{"compound": "monoclinic Cu2YO4", "space_group": "C2/c", "system": "(1 1 0) surface, top layer half a plane of Cu, then YO", "method": "DFT (r2SCAN)", "surface energy [J/m2]": 2.02}
{"compound": "cubic ZnIn2MgF6", "space_group": "Fm-3m", "method": "HISS+SOC", "theoretical band gap [eV]": 3.95}
{"compound": "triclinic K2Cu3Se4O12", "space_group": "P-1", "system": "temperature: 300", "method": "hybrid DFT (HSE06)", "share of the heat-carrying phonons' scattering that is by four-phonon collisions at 300 K by the Boltzmann equation in HSE06 [%]": 30.0, "free path beyond which half of the heat is carried at 300 K by the Boltzmann equation in HSE06 [nm]": 5.1}
{"compound": "pyrochlore Ta2Ca2O7", "method": "DFT (r2SCAN)", "quadrupole coupling size (Ta) [MHz]": 507, "highest NQR line (Ta) [MHz]": 109}
{"compound": "tetragonal Ir4SrSi3", "space_group": "P4/mmm", "method": "DFT (r2SCAN)", "volume [Å³/atom]": 16.6}
{"compound": "tetragonal MoZrHf2", "space_group": "P4/mmm", "method": "DFT (r2SCAN)", "wavelength (dip in reflectance) [nm]": 420, "reflectance (dip in reflectance) [%]": 43}
{"compound": "R-3m GeSb2Te4(0001) on P-3m1 BaMg2Bi2(0001)", "method": "r²SCAN+rVV10", "work of separation [J/m²]": 0.43, "shortest distance across [Å]": 3.01}
{"compound": "tetragonal Ir4TbB4", "space_group": "P4_2/n", "method": "DFT (r2SCAN)", "interband ε2 (0.5 eV)": 46, "interband ε2 (0.75 eV)": 32, "interband ε2 (1 eV)": 18, "interband ε2 (1.25 eV)": 18, "interband ε2 (1.5 eV)": 17, "interband ε2 (2 eV)": 18}
{"compound": "In2SeS", "space_group": "R3m", "method": "r²SCAN + SOC", "remark": "The undoped crystal's own electrons and holes change the coefficient by 10 μV/K or more up to 10¹⁸ per cm³ at 300 K, up to 10¹⁹ at 600 K and up to 10²⁰ at 900 K, and the second set's often at heavier doping and lower temperature too. Those values, of which some even have their sign reversed, hang on the gap, and on giving electrons and holes the same relaxation time. r2SCAN usually makes a gap too narrow. HSE06 gives these bands a gap of 0.49 eV", "undoped conductivity over relaxation time (300 K) [×10¹⁸ per Ω m s]": 0.020, "undoped conductivity over relaxation time (600 K) [×10¹⁸ per Ω m s]": 0.73, "undoped conductivity over relaxation time (900 K) [×10¹⁸ per Ω m s]": 3.2}
{"compound": "monoclinic Ge2PtS2Te2", "space_group": "C2/m", "system": "atomically thin sheet, 3L", "method": "rVV10", "cleavage energy [J/m2]": 0.46}
{"compound": "hexagonal La2Si3O9", "space_group": "P6_3/m", "system": "absolute temperature 600 K", "method": "DFT (r2SCAN)", "frequency below which heat is carried in 100 nm grains (50%) [cm-1]": 72, "frequency below which heat is carried in 100 nm grains (90%) [cm-1]": 459}
{"compound": "hexagonal Co3FeY2", "space_group": "P6_3/mmc", "system": "(10-10) surface, film thickness 8.8 Å", "method": "HISS", "remark": "doubtful: it includes the strain energy of another functional's geometry", "surface energy [J/m2]": 0.76}
{"compound": "orthorhombic AuSc4SiN", "space_group": "Cmcm", "method": "DFT (r2SCAN)", "states at the Fermi level [per eV per atom]": 0.43}
{"compound": "orthorhombic Ru4Ta3Mg", "space_group": "Pmmm", "method": "DFT (r2SCAN)", "bulk modulus [GPa]": 237}
{"compound": "Li2SrTa2O7", "space_group": "I4/mmm", "system": "F substituting for O (5-fold site), 1 in 14", "experimental value": "undoped Li2SrTa2O7 (I4/mmm): band gap = 3.9 eV (powder, diffuse reflectance)", "method": "hybrid DFT (HSE06)", "theoretical widest gap near the Fermi level [eV]": 3.557, "theoretical gap between filled and empty levels [eV]": 0.000}
{"compound": "cubic PtHfBa2O6", "space_group": "Fm-3m", "method": "DFT-PBEsol", "lowest optical phonon at the zone centre (negative if imaginary) [cm⁻¹]": 114.4, "mean electronic relative permittivity": 5.888, "mean lattice thermal conductivity at 300 K [W/(m K)]": 7.976, "mean lattice thermal conductivity at 300 K with a single isotope of each element [W/(m K)]": 8.016, "long-wavelength refractive index (mean over directions)": 2.427, "birefringence (extraordinary less ordinary index)": 0.000}
{"compound": "ZrV3S6", "space_group": "P6322", "method": "DFT (r2SCAN)", "quadrupole coupling size (S) [MHz]": 2.74, "highest NQR line (S) [MHz]": 1.51}
{"compound": "trigonal ZnCu2Pt3", "space_group": "P-3m1", "method": "DFT (r2SCAN)", "interband ε2 (3 eV)": 10, "interband ε2 (5 eV)": 5.6}
{"compound": "hexagonal ZnCsP", "space_group": "P6_3/mmc", "method": "a model fitted to full electron-phonon transport (PBEsol, on bands fitted to HSE06's)", "best power factor with electrons, as a mean over directions, by a model fitted to full matrix elements [μW/(cm K²)]": 14}
{"compound": "δ-WN", "space_group": "P-6m2", "experimental value": "bulk modulus = 342 GPa (powder, hydrostatic volume compression)", "method": "DFT (r2SCAN)", "bulk modulus [GPa]": 402}
{"compound": "rhombohedral Mo3NbTi2", "space_group": "R-3m", "method": "DFT-PBEsol", "volume [Å³/atom]": 16.9}
{"compound": "BaSr2FeO5", "space_group": "Immm", "method": "r²SCAN+U", "formation energy [eV/atom]": -2.56}
{"compound": "monoclinic AlZnNi3Ca", "space_group": "P2/m", "system": "-1.5% axial strain along [100] at fixed cross-section", "method": "DFT-PBEsol", "density of states within about 0.2 eV of the Fermi level [states/eV per atom]": 0.557, "energy relative to the unstrained cell [meV/atom]": 1.956, "uniaxial stress, positive in tension [GPa]": -2.950}
{"compound": "monoclinic AuCs3BrF", "space_group": "P2_1/m", "method": "r²SCAN+rVV10", "electrons per atom (filled shells, Cs 5p)": 6.0, "band centre from the valence band top (filled shells, Cs 5p) [eV]": -7.11, "electrons per atom (filled shells, Au 5d)": 10, "band centre from the valence band top (filled shells, Au 5d) [eV]": -0.99, "electrons per atom (filled shells, Br 4p)": 5.8, "band centre from the valence band top (filled shells, Br 4p) [eV]": -1.36}
{"compound": "tetragonal Ga4Cu3Ca2Si", "space_group": "P-4m2", "method": "DFT (r2SCAN)", "mean Bader basin volume (Ca) [Å³]": 13.7, "mean Bader basin volume (Cu) [Å³]": 17.4, "mean Bader basin volume (Ga) [Å³]": 18.7, "mean Bader basin volume (Si) [Å³]": 20.4}
{"compound": "tetragonal Mn2BaSb2", "space_group": "I4/mmm", "method": "B3LYP", "volume [Å³/atom]": 30.3}
{"compound": "triclinic CaFe2P4O14", "space_group": "P-1", "method": "r²SCAN+U and HSE06", "strongest infrared line [cm-1]": 1169, "strongest infrared line's intensity [km/mol]": 3295, "total infrared intensity [km/mol]": 19999, "highest polar longitudinal frequency [cm-1]": 1295}
{"compound": "tetragonal AlY5Te4", "space_group": "I4/m", "system": "(0 0 1) surface, top layer AlY5Te4, then AlY5Te4", "method": "r²SCAN+rVV10", "outer atoms move out from slab middle (Te) [Å]": 0.21, "outer atoms move out from slab middle (Al) [Å]": 0.12}
{"compound": "tetragonal GaZn2NiSr", "space_group": "P4/mmm", "method": "DFT (r2SCAN)", "interband ε2 (3 eV)": 14, "interband ε2 (5 eV)": 5.2}
{"compound": "tetragonal Bi2MnCa", "space_group": "P4/nmm", "method": "r²SCAN+rVV10", "colour CIELAB (L*)": 68, "colour CIELAB (a*)": 0.00, "colour CIELAB (b*)": -6, "colour CIELAB (C*)": 6}
{"compound": "CeRhAs", "space_group": "Pnma", "method": "vdW-DF3-opt2", "isotropic shear modulus [GPa]": 34.2, "isotropic Young's modulus [GPa]": 92.8, "isotropic Poisson's ratio": 0.356, "elastic constant C11 [GPa]": 95.2, "elastic constant C12 [GPa]": 69.1, "elastic constant C13 [GPa]": 86.0}
{"compound": "orthorhombic CrK2O4", "space_group": "Pnma", "experimental value": "a = 7.663, b = 5.922, c = 10.388 Å (diffraction, on the paper's own axes)", "method": "r²SCANh", "lattice constant a [Å]": 7.619, "lattice constant b [Å]": 5.847, "lattice constant c [Å]": 10.333}